First-principles data

We ran MACE-MPA-0 (machine-learned potential) on C11b Cr$_2$Al (+0.8% isotropic strain within the (110) plane) and found that its volume is 12.9 Å³/atom.

We ran PBEsol+D3 on N2S3O [Cc] and found that its volume is 16.1 Å³/atom.

We ran DFT-PBEsol on TiNbO$_4$ [Cmmm] and found that its volume is 11.0 Å³/atom.

We ran DFT-r2SCAN on Mn$_3$Ni$_2$Be$_{20}$Al$_5$ [Imm2] and found that its volume is 9.2 Å³/atom.

We ran DFT-PBEsol on Ba$_4$ZrTaRu$_2$O$_{12}$ [R$\bar{3}$m] (+1% isotropic strain within the (0001) plane) and found that its volume is 14.2 Å³/atom.

We ran DFT-r2SCAN on Ac$_2$S$_3$ [R$\bar{3}$c] and found that its volume is 32.9 Å³/atom.

Measurements on unstrained RuO2 (P42/mnm) find a volume of 10.46 Å³/atom (diffraction). We ran DFT-PBEsol on RuO$_2$ [C2/m] (+1% isotropic strain within the (001) plane) and found that its volume is 11.0 Å³/atom.

When RbScGaF$_7$ [Amm2] is calculated with DFT-r2SCAN, the volume is 13.5 Å³/atom.

When Pb$_2$InTaO$_6$ [P4/mmm] is calculated with MACE-MPA-0 (machine-learned potential), the volume is 14.3 Å³/atom.

When TiTa$_3$CN$_3$ [P3m1] is calculated with MACE-MPA-0 (machine-learned potential), the volume is 10.6 Å³/atom.

We ran DFT-r2SCAN on Mg$_6$RhAu$_5$ [Cmmm] and found that its volume is 17.0 Å³/atom.

Experiment gives KVP2O7 (P21/c) a volume of 13.21 Å³/atom (diffraction). When KVP2O7 [P21/c] is calculated with r2SCAN+U, the volume is 13.3 Å³/atom.

We ran SOGGA11 on ZrTi$_2$Co$_6$Ge$_3$ [Immm] and found that its volume is 13.5 Å³/atom.

When SrLaCdIn [F$\bar{4}$3m] is calculated with DFT-r2SCAN, the volume is 31.8 Å³/atom.

We ran HSE12s on Rh$_3$PtAl$_4$ [Pmmm] and found that its volume is 13.3 Å³/atom.

We ran DFT-HSE06 on Na$_2$BaGeO$_4$ [I$\bar{4}$2m] and found that its volume is 14.8 Å³/atom.

We ran DFT-r2SCAN on Mg$_4$GaGe$_3$ [Pmm2] and found that its volume is 19.7 Å³/atom.

We ran DFT-PBEsol on SrMgPtGe2 [I-4m2] (+1.5% biaxial strain in the (001) plane) and found that its volume is 20.5 Å³/atom.

When Hf$_2$NbMn$_3$ [P6$_3$/mmc] is calculated with DFT-r2SCAN, the volume is 16.8 Å³/atom.

We ran DFT-r2SCAN on Sr2LaVO3N2 [P21/c] and found that its volume is 15.0 Å³/atom.

When Ga7As4Sb3 [R3] is calculated with DFT-HSE06, the volume is 25.3 Å³/atom.

When Ti$_6$IrPd [I4/mmm] is calculated with r2SCAN+SOC, the volume is 16.0 Å³/atom.

We ran r2SCAN+rVV10 on Y$_3$SiN$_2$ [Pmmn] and found that its volume is 17.5 Å³/atom.

When Cd$_2$Si$_2$AsP$_3$ [C2] is calculated with PET-MAD-S 1.6 (machine-learned potential), the volume is 21.9 Å³/atom.

When CsK$_2$VSe$_4$ [I$\bar{4}$2m] is calculated with r2SCAN+rVV10, the volume is 36.1 Å³/atom.

We ran PET-OMAD-S (machine-learned potential) on InAl3As2P2 [P3m1] (-1% uniaxial strain along [11-20]) and found that its volume is 22.8 Å³/atom.

When Zr2Ni (I4/mcm) is measured, the volume is 18.32 Å³/atom (diffraction). We ran DFT-HSE06 on C16 Zr$_2$Ni and found that its volume is 18.3 Å³/atom.

Measurements on C14H16N8O4Pt (P-1) find a volume of 10.41 Å³/atom (150 K, diffraction). We ran r2SCAN+rVV10 on C14H16N8O4Pt [P-1] and found that its volume is 9.9 Å³/atom.

We ran SevenNet-l3i5 (machine-learned potential) on LaNi$_2$Ga$_5$ [Immm] and found that its volume is 17.1 Å³/atom.

We ran DFT-r2SCAN on Fe$_4$BiSb$_{12}$ [Im$\bar{3}$] and found that its volume is 23.6 Å³/atom.

When MgRhPuO$_6$ [P$\bar{3}$1c] is calculated with r2SCAN+U, the volume is 11.6 Å³/atom.

We ran r2SCAN+rVV10 on SnHg2Zn2Se5 [R3m] and found that its volume is 27.4 Å³/atom.